Calculated properties

formula; symmetry; system; functional; result; experiment
germanium(IV) nitride; P31c, trigonal; -; PBEsol; "a 8.230 angstrom; cell parameter along the c axis 5.952 angstrom"; a = 8.202, c = 5.941 Å (α)
α-GeTe; R3m; -3% biaxial strain in the (0001) plane; PBEsol; atomic volume 25.3 Å³/atom; unstrained GeTe (Fm-3m): volume 27.27 Å³/atom (diffraction)